First-principles data

Crystal; Symmetry; Case; Functional; Remark; Result; experimental value
Sc4CS2; Cmmm; -; DFT (PBEsol); -; formation energy from the elements -1.41 eV per atom; -
hcp Cu; P63/mmc; +4.5% biaxial strain in the (0001) plane; ADP (force field); -; lowest Γ-point phonon frequency excluding acoustic modes (imaginary reported as negative) 127.2 cm⁻¹; -
Sc3AsP2; P-3m1; -; DFT (r2SCAN); -; "ε′(633 nm) 8.7; imaginary part of the dielectric constant at a wavelength of 633 nm 13"; -
GaAl3BP5; R3m; +2% biaxial strain in the (0001) plane; hybrid DFT (HSE06); -; calculated direct gap Eg,dir 1.518 eV; -
CuInHfSeS2; Cmcm; -; DFT (r2SCAN); -; "average Bader charge of Cu 0.39 e; average Bader charge of In 0.74 e; average Bader charge of Hf 2.16 e; average Bader charge of Se -1.01 e; average Bader charge of S -1.14 e"; -
Sc3MnIr4; P4/mmm; -; DFT (r2SCAN); -; "scandium 3d occupation number per atom 1.9; occupied Sc 3d band centre relative to EF -2.82 eV; manganese 3d occupation number per atom 5.5; occupied Mn 3d band centre relative to EF -2.90 eV; iridium 5d occupation number per atom 8.1; occupied Ir 5d band centre relative to EF -2.92 eV"; -
low quartz (SiO2); -; at 4.5 GPa; DFT (r2SCAN); -; "single-crystal elastic constant C33 152.4 GPa; single-crystal elastic constant C44 62.25 GPa; polycrystalline Poisson's ratio ν (Hill average) 0.203; longitudinal wave velocity of the polycrystalline aggregate 6.504 km s⁻¹; transverse sound velocity vt of the polycrystalline aggregate 3.969 km s⁻¹; Debye temperature derived from elastic moduli 577.4 K"; "SiO2 (P3121) at ambient pressure: longitudinal speed of sound = 6.048 km/s (295 K, Voigt-Reuss-Hill average of measured elastic constants), transverse speed of sound = 4.09 km/s (295 K, Voigt-Reuss-Hill average of measured elastic constants), Debye temperature = 567 K (from elastic constants, from Voigt-Reuss-Hill speeds of measured elastic constants); SiO2 (quartz, P3121) at ambient pressure: Poisson's ratio = 0.08; SiO2 (α-quartz, P3121) at ambient pressure: C33 = 107.2 GPa (298 K, constant electric field), C44 = 58.26 GPa"
C13H11ClN2O7; P-1; -; r2SCAN+rVV10; -; "electric field gradient Vzz at Cl -0.115 ×10²¹ V/m²; electric field gradient asymmetry η at the chlorine nucleus 0.29; size of the Cl NMR quadrupolar coupling CQ 0.226 MHz; frequency of the uppermost Cl NQR line 0.115 MHz"; -
RbBaCl3; P4/mbm; -; DFT (PBEsol); doubtful: two programs disagree under PBEsol; mh* (harmonic average over directions) 2.324 m0; -
mullite-type Bi2Fe2Ga2O9; -; (100) facet, outermost layer Bi, subsurface GaO; r2SCAN+U; -; surface energy per unit area 0.89 J/m2; -
WGa9; Cmme; -; DFT (r2SCAN); -; net spin moment 0.00 μ_B/atom; -
Zn2GeTe4; I-42m; (101) facet, 21.3 Å film; DFT (r2SCAN); -; surface EA 4.40 eV; -
anticotunnite Li2O; -; carbon substituting for oxygen; r2SCAN with HSE06 band edges; further charges may be stable; "ε(-/2-) − Ev 4.93 eV; Ec − ε(-/2-) 2.56 eV"; -
Au2Al; Cmc21; (010) facet, 8.9 Å film; HISS; -; vacuum work function 4.71 eV; -
Sr2Rh4PtB4; Fmmm; -; DFT (r2SCAN); -; "electric field gradient Vzz at Sr -9.11 ×10²¹ V/m²; electric field gradient asymmetry η at the strontium nucleus 0.85; size of the Sr NMR quadrupolar coupling CQ 67.2 MHz; frequency of the uppermost Sr NQR line 10.5 MHz; electric field gradient Vzz at B 0.61 ×10²¹ V/m²; electric field gradient asymmetry η at the boron nucleus 0.56"; -
Tl2ThI4Br2; C2/m; -; r2SCAN+rVV10; -; "electron DOS effective mass 0.58 m0; Nc at 300 K 1.1e+19 cm⁻³; energy offset of the second conduction band from the first 0.31 eV; mh* 1.2 m0; density of states effective mass of holes 1.8 m0; VB effective density of states at 300 K 6e+19 cm⁻³"; -
RbIn2Sn2Cl7; Imm2; -; hybrid DFT (HSE06); -; "calculated smallest valence-to-conduction band separation at the same k-point 2.36 eV; calculated band gap with SOC 2.21 eV; calculated min. direct gap (incl. SOC) 2.21 eV"; -
Sr2Pd3CuBi4; P-4m2; -2.4% uniaxial strain along [100], other dimensions held; TM; -; density of states N(E) averaged over approximately EF ± 0.2 eV 0.451 states/eV per atom; -
Cu2LaYS4; I-4m2; -; PET-MAD-S 1.6 (machine-learned potential); -; average volume per atom 20.6 Å³ per atom; -
β-Ga2O3; C2/m; tin substituting for gallium complexed with sulfur substituting for oxygen; PBE0; "S_O–Sn_Ga(+5) may not be converged; S_O(+4) may not be converged; the host may rearrange around S_O(+4)"; pairing energy (S_O•••• + Sn_Ga• -> (S_O–Sn_Ga)•••••, energy released on pairing) -1.81 eV; -
spinel Co2MnS4; -; at 300 K; DFT (r2SCAN); -; "κL 24 W/(m K); κ_lat without phonon-isotope scattering 24 W/(m K); phonon thermal conductivity κph in grains of size 100 nm 11 W/(m K); lattice thermal diffusivity αL 11 mm²/s; ρc_v 2.24 MJ/(m³ K); heat-capacity-weighted phonon–phonon linewidth in per cent of frequency 0.44"; -
NaRhS2; P-3m1; hydrogen at an interstitial site; the study of a defect (r2SCAN, against HSE06's band edges); -; defect formation energy E_f (EF at midgap, most favorable chemical potentials) 1.91 eV; -
Nb2VSe2S4; P3m1; -; r2SCAN+rVV10; -; inverse volume compressibility 33.2 GPa; -
LaIr3Pt2; P6/mmm; gold substituting for platinum, 1 in 12; PET-OMat-S (machine-learned potential); -; substitutional energy 0.55 eV; -
GaAl7O12; R-3; -; DFT (r2SCAN); -; "temperature coefficient of the conduction band edge at 300 K (fixed lattice) -0.28 meV/K; conduction band edge shift due to zero-point motion in a fixed cell -281 meV; CB edge energy shift ΔEc at 300 K excluding lattice expansion -317 meV"; -
YCu2Sb2; Cmcm; -; DFT (r2SCAN); -; DOS at the Fermi level 0.23 per eV per atom; -
Sr5P4; Cmce; -; r2SCAN + spin-orbit coupling; The undoped crystal's own electrons and holes change the coefficient by 10 μV/K or more up to 10¹⁸ per cm³ at 900 K, and the second set's often at heavier doping and lower temperature too. Those values hang on the gap, and on giving electrons and holes the same relaxation time. r2SCAN usually makes a gap too narrow. HSE06 gives these bands a gap of 1.49 eV; "undoped electrical conductivity over relaxation time at 600 K 0.00057 ×10¹⁸ per Ω m s; undoped electrical conductivity over relaxation time at 900 K 0.027 ×10¹⁸ per Ω m s"; -
SrC6; P63/mmc; -; DFT (r2SCAN); -; "unscreened Drude plasma energy 5.81 eV; lowest principal unscreened plasma frequency 3.25 eV; lowest plasmon frequency 3.88 eV; width of the transparent window on the high-energy side of the plasmon 0.00 eV; localized surface plasmon resonance quality factor −ε1/ε2 at 633 nm 5.5; opaque-surface solar absorptance α_sol 28 %"; -
SnGe4Se5; Immm; -2% uniaxial strain along [001]; DFT (r2SCAN); -; average volume per atom 23.0 Å³ per atom; -
HfTi2S5Se; P3m1; -; rVV10; -; density of states N(E) averaged over approximately EF ± 0.2 eV 0.165 states/eV per atom; -
Y4AsTe3; I4/mmm; -; r2SCAN+rVV10; -; "wavelength of the dip in R(λ) 600 nm; reflectivity at the bottom of the spectral dip 12 %"; -
Sr2PtGe3; Pmm2; -; DFT (r2SCAN); -; N(EF) including spin-orbit coupling 0.35 per eV per atom; -